Calculated properties

Compound & Symmetry & Case & measured & Theory & Result \\
\hline
orthorhombic MgB$_{12}$C$_{2}$ & - & evaluated at temperature T = 600 K & - & DFT-r2SCAN & heat-carrier mean free path (median) 24 nm; median group velocity v$_{g}$ of the heat carriers 6.9 km/s; κ-weighted median phonon relaxation time 4.0 ps \\
LiReO4 & P3121 & - & LiReO4 (P-1): volume 14.47 Å³/atom (diffraction) & DFT-r2SCAN & cell volume per atom 17.0 Å3/atom \\
Cu2ZnSnSeTe3 & Cm & - & - & vdW-DF2 & density of electronic states g(E) within roughly 0.2 eV on either side of the Fermi level 0.218 states/eV per atom \\
VCr$_{2}$ & Fd-3m, No. 227 & - & - & SevenNet-l3i5 (machine-learned potential) & E$_{form}$ -0.09 eV atom⁻¹ \\